Computed values

## 4H-Ag (P63/mmc)
LDA results
volume per atom: 16.0 A^3/atom
lab value: volume = 18.04 Å³/atom (diffraction)

## rock-salt SrTe (Fm-3m)
PBE results
volume per atom: 38.0 A^3/atom

## TiSi₂C₃ (I4̄m2, #119)
PBEsol results
volume per atom: 11.2 A^3/atom

## intermetallic LiScIrGa (F4̄3m, #216)
r2SCAN results
volume per atom: 15.3 A^3/atom